Compound, Space group, System, experimental value, Functional, Remark, Result
HfSnB₂O₆, R-3, -, -, r²SCAN, -, EFG V_zz (B) 2.71 ×10²¹ V/m²; EFG asymmetry (B) 0.00; B quadrupolar coupling constant C_Q (absolute value) 2.66 MHz; B NQR frequency ν_NQR (highest line) 1.33 MHz; EFG V_zz (O) -5.45 ×10²¹ V/m²; EFG asymmetry (O) 0.88
Ca3Zn3Al, C2/m, -, -, r²SCAN, "metallic, and in good metals electrons carry most of the heat", "bulk modulus divided by modulus of rigidity 1.94; longitudinal acoustic velocity 4.59 km s⁻¹; shear-wave speed c_s 2.54 km s⁻¹; average sound velocity 2.83 km s⁻¹; Debye temperature (Θ_D) 291 K; κ_L,min 0.64 W/m·K"
GaCr₂V₃(0001) slab, P-3m1, ISPIN = 1, -, GGA-PBEsol, -, vacuum work function 4.46 eV
PtAgIrNb, Pmmm, -, -, r²SCAN, -, ΔH_f -0.16 eV atom⁻¹
CaAg2Ge2, I4/mmm, +3% biaxial strain in the (001) plane, "unstrained CaAg2Ge2 (I4/mmm): a = 4.33, c = 10.93 Å (diffraction)", r²SCAN, -, cell length a 4.449 Å; lattice constant c 10.62 Å; crystallographic density D_x 6.340 g/cm^3; average nearest-neighbor distance 2.698 Å; distance from calcium to the closest atom in its first coordination shell 3.368 Å; maximum first-shell bond length around calcium 3.463 Å
Y₂TeS₂, Immm, -, -, HSE06+D3, -, net magnetic moment μ 0.00 μ_B/atom
AgCu deposited on a-HfO₂, -, -, -, r²SCAN with HSE06 band edges, a learned potential made the glass; doubtful, p-type Schottky barrier 3.934 eV
orthorhombic Ag₈SiS₆, -, -, -, r²SCAN shifted to the HSE06 gap, -, refractive index n_a at 589 nm 3.03; refractive index for 589 nm light polarised parallel to the b-axis 3.02; n_c(589 nm) 2.99
CdCN₂ (11-20)/YVO₄ (100) stack, -, -, -, r²SCAN+rVV10 with HSE06 band edges, -, VBO (CdCN₂ relative to YVO₄) 2.15 eV; CBO (CdCN₂ relative to YVO₄) 1.29 eV
zincblende ZnTe, -, +4.5% [001]/[110] shear strain, -, GGA-PBEsol, -, E_strain 5.705 meV atom⁻¹; τ_shear 1.452 GPa
MnLa₂CaO₆, R-3, -, -, MACE-MPA-0+D3(BJ) (machine-learned potential), -, volume 13.1 Å3/atom
LaYIr4Si4, P4/mmm, -, -, r²SCAN, -, reflectance at a wavelength of 450 nm 43 %; reflectance at a wavelength of 550 nm 42 %; reflectance at a wavelength of 633 nm 46 %; reflectance at a wavelength of 650 nm 46 %
MnGe₇SeTe₇, Cm, -, -, GGA-PBEsol, -, ΔH_f -0.09 eV atom⁻¹
MgSe0.625Te0.375/CdSe on GaSb(001), -, -, -, HSE06 + spin-orbit coupling, -, CBO (CdSe relative to MgSe₀.₆₂₅Te₀.₃₇₅) -1.369 eV; VBO (MgSe₀.₆₂₅Te₀.₃₇₅ relative to CdSe) -0.067 eV; calculated band gap of MgSe₀.₆₂₅Te₀.₃₇₅ 2.824 eV; calculated band gap of CdSe 1.388 eV
Cu₄MgY₃, R-3m, -, -, r²SCAN, -, mean Bader charge on yttrium atoms 1.52 e; mean Bader charge on magnesium atoms 1.47 e; mean Bader charge on copper atoms -1.51 e
Sc₂O₃, R-3c, -, -, r²SCAN, -, effective mass of electrons 2.10 m_0